Simulation summary

| compound | space group | functional | ΔEf [eV per atom] | observed |
|---|---|---|---|---|
| tetragonal Ca1 F1 Ga1 K1 N1 | P4/nmm | r²SCAN | -1.63 | - |
| PtS | P42/mmc | HSE | -0.62 | formation enthalpy -81.6 kJ/mol (cooperite) |
| rhombohedral C4 O1 Sn5 | R-3m | r²SCAN | 0.80 | - |
| triclinic Mo1 Se3 | P1 | r2SCAN+rVV10 | -0.55 | - |
| tetragonal In1 Ir1 Rh1 Ta1 | I-4m2 | LDA | -0.45 | - |
| Y2MgRh5B2 | P4/mbm | r²SCAN | -0.80 | - |
| trigonal Ca1 F6 La1 Na1 | P3 | r²SCAN | -4.07 | - |
| GdFeO3 | Pnma | r2SCAN+D3 | -2.79 | formation enthalpy -1370 kJ/mol (compiled experimental thermochemistry) |
| trigonal Cd3 S4 Se2 Sn3 | P3m1 | PET-OMat-S (machine-learned potential) | -0.45 | - |
| monoclinic Ac1 F1 O4 W1 | C2/m | r²SCAN | -3.16 | - |
| rhombohedral ordered K₂.₅Li₀.₅Sb₀.₅As₀.₅ | R3m | GGA-PBEsol | -0.39 | - |
| tetragonal C1 Mg2 Sb1 Sc1 | P4/mmm | r²SCAN | -0.51 | - |